## Bi2FeOs3O14 (C2/m)
r²SCAN results
D_calc: 8.10 g/cm³
formation energy with respect to competing phases: 142 meV/atom
cohesive energy per atom: 4.75 eV per atom
DOS at EF: 0.28 per eV per atom

## tetragonal barium hydride bromide (No. 129)
GGA-PBE results
D_calc: 4.68 g/cm³
formation energy with respect to competing phases: -34 meV/atom
cohesive energy per atom: 3.29 eV per atom
expt.: density = 4.69 g/cm³ (PbFCl type)

## cubic K2LiCuF6 (No. 225)
r²SCAN results
D_calc: 3.54 g/cm³
cohesive energy per atom: 3.88 eV per atom

## trigonal KYCu2P2 (No. 164)
r²SCAN results
D_calc: 4.37 g/cm³
cohesive energy per atom: 4.12 eV per atom
DOS at EF: 0.17 per eV per atom

## cubic Ba2NiTcO6 (No. 225)
r²SCAN results
D_calc: 6.79 g/cm³
formation energy with respect to competing phases: -30 meV/atom
cohesive energy per atom: 5.43 eV per atom
DOS at EF: 0.48 per eV per atom

## rhombohedral Zn2Ga3F13 (No. 166)
GGA-PBE results
D_calc: 2.28 g/cm³
formation energy with respect to competing phases: 31 meV/atom
cohesive energy per atom: 3.86 eV per atom

## zircon-type lutetium phosphate (No. 141)
GGA-PBEsol results
D_calc: 6.524 g/cm³
average nearest-neighbor distance ⟨dNN⟩: 1.665 Å
a: 6.796 Å
unit-cell edge length c: 5.952 Å
mean bond length between the Lu site and its 8 nearest neighbours: 2.295 Å
expt.: density = 6.5 g/cm³ (single crystal, Ce-activated), a = 6.783, c = 5.947 Å (diffraction)

## hexagonal AuTaS2 (No. 194)
r²SCAN results
D_calc: 9.89 g/cm³
formation energy with respect to competing phases: -2 meV/atom
cohesive energy per atom: 5.22 eV per atom
DOS at EF: 0.09 per eV per atom

## gallium antimonide
r²SCAN results
D_calc: 5.52 g/cm³
cohesive energy per atom: 2.93 eV per atom
expt.: density = 5.6137 g/cm³ (single crystal, 298 K), cohesive energy = 138.9 kcal/mol

## orthorhombic LiBaGdTe3 (No. 63)
GGA-PBE results
D_calc: 5.71 g/cm³
formation energy with respect to competing phases: -19 meV/atom
cohesive energy per atom: 3.91 eV per atom

## tetragonal MnNi2Be (No. 123)
r²SCAN+rVV10 results
D_calc: 7.43 g/cm³
cohesive energy per atom: 4.66 eV per atom
DOS at EF: 0.17 per eV per atom

## cubic calcium polonide (No. 216)
r²SCAN+rVV10 results
D_calc: 4.42 g/cm³
formation energy with respect to competing phases: 320 meV/atom
cohesive energy per atom: 3.64 eV per atom
expt.: CaPo (halite type, Fm-3m): density = 6.04 g/cm³